CaCu5-type EuCu5: calculated and measured properties

Resistivity at 300 K. Calculations give 11 μΩ cm with GGA-PBEsol. In the lab it is 10 μΩ cm (single crystal, along c, 295 K, current along [0001]).

Net moment. Calculations give 1.207 μB/atom with r²SCAN. Experiment gives 1.167 μB (saturation moment per atom, single crystal, 2 K, saturation magnetisation).